Simulation summary

| compound | symmetry | theory | result | experiment |
|---|---|---|---|---|
| PdTa | No. 123 | PBEsol+DMFT | Sommerfeld coefficient γ 3.528 mJ/(mol K²) | - |
| C2GaV4Zn | No. 187 | r²SCAN | E above hull 3 meV/atom; E_coh 5.29 eV per atom; N(EF) 0.51 per eV per atom; unrenormalized Sommerfeld coefficient γ0 9.60 mJ/(mol K²); density ρ 6.38 g/cm³ | - |
| PtSc2Zr | No. 63 | r²SCAN | E above hull 110 meV/atom; E_coh 5.53 eV per atom; N(EF) 1.15 per eV per atom; unrenormalized Sommerfeld coefficient γ0 10.80 mJ/(mol K²); density ρ 7.26 g/cm³; formation energy with SOC -0.674 eV per atom | - |
| GaHf2Rh3 | No. 164 | r²SCAN | E above hull 66 meV/atom; E_coh 6.22 eV per atom; N(EF) 0.81 per eV per atom; unrenormalized Sommerfeld coefficient γ0 11.52 mJ/(mol K²); density ρ 12.67 g/cm³; formation energy with SOC -0.907 eV per atom | - |
| CCo2Nd2Si | No. 71 | r²SCAN | E above hull 0.0 meV/atom; N(EF) 0.35 per eV per atom; unrenormalized Sommerfeld coefficient γ0 4.92 mJ/(mol K²); density ρ 6.97 g/cm³; net moment of the non-4f electrons 0.00 μB per formula unit | - |
| B2MnTi2 | No. 127 | r2SCAN, harmonic | ratio of upper to lower edge energy of the lowest-energy phonon gap with the r2SCAN meta-GGA (taken as 1 if gapless) 1.28; zero-point vibrational energy (ZPVE) from the r2SCAN meta-GGA 75.1 meV/atom; r2SCAN phonon entropy Sph(298 K) 73.0 J/(mol K) | - |
| NaFe4Sb12 | P4/mmm | r2SCAN+DMFT at 600 K with a fixed double counting | share of the density of states projected onto magnetic ions at the poorer gap edge in dynamical mean-field theory (0 if there is no gap or a wide band sets it) 0.00 %; electronic heat capacity coefficient by DMFT 83 mJ/(mol K²) | NaFe4Sb12 (Im-3): Sommerfeld coefficient = 145 mJ/(mol K²) (below 14 K, from the heat capacity, on a polycrystal) |
| C3N6Sm2 | No. 12 | r²SCAN | Cv(50 K) 31 J/(mol K); Cv(100 K) 84 J/(mol K); Cv(200 K) 147 J/(mol K); Cv(298 K) 180 J/(mol K); Cv(600 K) 226 J/(mol K); Cv(1000 K) 250 J/(mol K) | - |
| Al3La2Zn5 | No. 72 | r²SCAN | E above hull 17 meV/atom; E_coh 3.06 eV per atom; N(EF) 0.32 per eV per atom; unrenormalized Sommerfeld coefficient γ0 7.5 mJ/(mol K²); density ρ 5.75 g/cm³ | - |
| HfO4Zr | No. 2 | r²SCAN | Cv(50 K) 13.2 J/(mol K); Cv(100 K) 41.4 J/(mol K); Cv(200 K) 87.6 J/(mol K); Cv(298 K) 112.8 J/(mol K); Cv(600 K) 138.0 J/(mol K); Cv(1000 K) 145.2 J/(mol K) | - |
| ScZrPt2Sn2 | R3m | r²SCAN | E above hull 9 meV/atom; E_coh 5.72 eV per atom; N(EF) 0.53 per eV per atom; unrenormalized Sommerfeld coefficient γ0 7.50 mJ/(mol K²); density ρ 9.76 g/cm³; formation energy with SOC -1.118 eV per atom | - |
| Ta6FeAs2 | P-62m | r²SCAN | E above hull 76 meV/atom; E_coh 6.75 eV per atom; N(EF) 0.61 per eV per atom; unrenormalized Sommerfeld coefficient γ0 13.05 mJ/(mol K²); density ρ 14.58 g/cm³; formation energy with SOC -0.296 eV per atom | - |